First-principles data

BeCN$_2$ (I-4m2), sulfur atom occupying a nitrogen lattice site by r2SCAN with HSE06 band edges → zero-phonon transition energy for hole capture by the q = 0 defect 2.56 eV, classical hole capture barrier from the configuration coordinate diagram (initial charge 0) 0.02 eV
AgPN2 (I-42d), conduction-band electrons by HSE06 + SOC → thermopower S with 1e+18 carriers/cm³ at 900 K -548 uV/K, thermopower S with 1e+19 carriers/cm³ at 900 K -352 uV/K, thermopower S with 1e+20 carriers/cm³ at 900 K -169 uV/K
MgWO4 (C2/c) by evGW0@r2SCAN → calculated minimum direct band gap 6.347 eV [measured: MgWO4 (wolframite, monoclinic, P2/c): band gap 4.06 eV]
Ag$_2$BaP$_4$ (Fddd) by r²SCAN → lightness (L*) 67, a* -1, CIE b* -6, C* value in CIELAB color space 6
C$_8$H$_{12}$Br$_2$Se (C2/c) by r2SCAN+rVV10 → C$_{11}$ 26.1 GPa, C$_{12}$ 10.4 GPa, C$_{13}$ 8.2 GPa, C$_{22}$ 24.0 GPa, C$_{23}$ 7.9 GPa, C$_{33}$ 17.1 GPa
BCl$_5$Na$_2$ (Cm) by r2SCAN+rVV10 → hole effective mass at 20 degrees from the direction perpendicular to the bc plane 8.6 mₑ, m$_h$ at 20° to [001] 12 mₑ, effective mass of holes in the b direction 14 mₑ
BaRhSb (P2$_1$3) by r2SCAN+rVV10 → density of states at the Fermi level 0.25 per eV per atom
Mg2Cd4TeSSe4 (C2/m) by PBEsol → frequency of the lowest Γ-point optical mode (negative values denote imaginary frequencies) -29.66 cm-1
Mg$_3$PtSi$_2$Y$_3$ (P-62m) by r²SCAN → ρ × λ (worst axis) 52.0 ×10⁻¹⁶ Ω m²
LuO$_6$SbSn (P312) by r²SCAN → bulk modulus K 164 GPa
(100)-oriented AlHg$_2$KTe$_4$ surface (I222) by r²SCAN → surface formation energy 0.1 J m⁻²
LuTe$_3$ (P2$_1$) by r2SCAN+D4 → formation energy -0.9 eV per atom